compound, space group, case, measured, method, remark, result
Hf₂Zr₃Sb₃, "P6₃/mcm, no. 193", -, -, r2SCAN, -, saturation magnetic polarisation Js 0.085 T; spin polarization at EF 26 %
Au₅Ag₄, "I4/mmm, no. 139", -, -, r2SCAN+rVV10, -, density of states within about 0.2 eV of the Fermi energy 0.262 states/eV per atom
Rb₂NpCl₄F₂, "C2/m, no. 12", -, -, HSE06, -, computed energy gap 3.8 eV
InAl4As5, P21, -, -, HSE06, -, computed energy gap 2.2 eV
non-crystalline In₀.₃₆Sn₀.₃₄Si₀.₃O₁.₈₂, -, -, -, r2SCAN+rVV10, a learned potential made the glass, electronic dielectric constant 3.56; εs 11.2
RuOsSb₄, "P2/m, no. 10", -, -, r2SCAN, -, energy above hull (E_hull) 0.0 meV atom⁻¹; E_coh per atom 4.27 eV atom⁻¹; mass per unit volume 9.97 g/cm3; DFT+SOC formation energy -0.167 eV atom⁻¹
"Sr₀.₅Pb₀.₅SnO₃/Sr₀.₅Pb₀.₅Zr₀.₇₅Ti₀.₂₅O₃ heterojunction, pseudomorphic on KTaO₃(001)", -, -, -, a dielectric-dependent hybrid with spin–orbit coupling, -, valence-band offset (Sr₀.₅Pb₀.₅SnO₃ minus Sr₀.₅Pb₀.₅Zr₀.₇₅Ti₀.₂₅O₃) -0.267 eV; computed Eg(Sr₀.₅Pb₀.₅SnO₃) 3.373 eV; computed Eg(Sr₀.₅Pb₀.₅Zr₀.₇₅Ti₀.₂₅O₃) 3.562 eV
cubic Mo(110)/tetragonal Zn₃P₂(001) stack, -, -, -, r2SCAN+rVV10, this method failed a lab check: work of separation, work of interfacial separation 2.98 J m⁻²
AgAlSe2, P42/m, -, -, WC, -, lowest zone-center optical phonon frequency (negative if imaginary) 22.96 1/cm
SnSbBS₄, "P2₁, no. 4", conduction electrons, -, HSE06 with spin–orbit coupling, -, "S (300 K, doping 1e+18 cm⁻³) -482 μV K⁻¹; S (300 K, doping 1e+19 cm⁻³) -290 μV K⁻¹; S (300 K, doping 1e+20 cm⁻³) -133 μV K⁻¹; S (300 K, doping 1e+21 cm⁻³) -56 μV K⁻¹"
AgTiWO₆, "C2/c, no. 15", -, -, r2SCAN, -, largest local spin moment inside an integration sphere 0.43 μB; energy difference E_non-AM − EAM between the most stable non-altermagnetic and altermagnetic orders -21 meV per magnetic atom
LaScO₃ (lanthanum scandate), "P6₃/mmc, no. 194", -, LaScO3 (Pnma): band gap 6.0 eV (onset of optical conductivity), r2SCANh, -, computed minimum direct energy gap 4.732 eV
AgInTe₂ (silver indium telluride), "I4̄2m, no. 121", -, AgInTe2 (I-42d): band gap 0.96 eV, HSE06, -, computed energy gap 1.7 eV
Sr7Ga16PoTe16Se16, P2, (10-1) surface, -, r2SCAN, -, surface energy σ 0.2 J m⁻²
K2Mg2Si2O7, P-31m, -, -, r2SCAN, -, DOS effective mass md* of the conduction band 0.42 m₀; Nc at 300 K 6.9e+18 per cm³; energy of the next conduction band above the lowest one 2.01 eV; hole effective mass 3.5 m₀; hole DOS effective mass 15 m₀; valence band effective density of states Nv at 300 K 1.4e+21 per cm³
Li2ThS3, C2/m, -, -, r2SCAN, -, first-neighbor distance r(Li–S) 2.73 angstrom; first-neighbor distance r(Th–S) 2.77 angstrom
LiSrAs, "P4/nmm, no. 129", -, -, HISS+SOC, -, computed minimum direct energy gap 1.653 eV; GH 32.02 GPa; VRH Young's modulus 77.16 GPa; C11 95.17 GPa; C12 16.91 GPa; C13 28.82 GPa
Mg2ZnIn2, Amm2, -, -, r2SCAN, -, density of states at the Fermi energy 0.38 per eV per atom
La₉Ru₄In₅, "I4/mmm, no. 139", -, -, r2SCAN, -, first-neighbor distance r(La–Ru) 2.63 angstrom; first-neighbor distance r(Ru–In) 2.77 angstrom; first-neighbor distance r(La–In) 3.38 angstrom
thortveitite-type scandium pyrogermanate, -, Fe substituting for Sc, -, r2SCAN with HSE06 band edges, "further charges may be stable; The perfect crystal gains by a distortion that a defect or a carrier set off in another calculation, so it is probably unstable at 0 K, and these numbers are for the undistorted form", (+2/+3) level relative to the valence band maximum 0.58 eV; (+2/+3) level's depth below the conduction band minimum 5.75 eV; (+1/+2) level relative to the valence band maximum 1.20 eV; (+1/+2) level's depth below the conduction band minimum 5.14 eV; (0/+1) level relative to the valence band maximum 1.43 eV; (0/+1) level's depth below the conduction band minimum 4.91 eV
AgPSe, Pnma, -, -, r2SCAN, -, second-order elastic constant C44 13.0 GPa; second-order elastic constant C55 19.8 GPa; second-order elastic constant C66 3.4 GPa
Sc₅IrAl₄, "P4/mmm, no. 123", -, -, r2SCAN, -, heat of formation -0.6 eV atom⁻¹
Ag₂Ga₂Se₃S, "C2, no. 5", -, -, "AMSET without the carriers' screening of phonons (r2SCAN's bands fitted to HSE06's, with spin-orbit coupling)", -, "AMSET-calculated hole mobility μh at 600 K 11 cm2/V·s; maximum p-type power factor at 600 K from AMSET 7.2 μW/(cm K²); p-type Seebeck coefficient S (10¹⁹ cm⁻³, 600 K, AMSET) 399 μV K⁻¹; p-type zT_max at 600 K for an assumed κ_lat 0.32; μh (AMSET, 600 K, second-best axis) 10 cm2/V·s; 1/τ_POP (holes, pure crystal, 600 K) 163.6 per ps"
La₃Ge₃Si, "Imm2, no. 44", -, -, r2SCAN, -, real part of the dielectric function at 633 nm 2.9; imaginary dielectric function ε2(633 nm) 14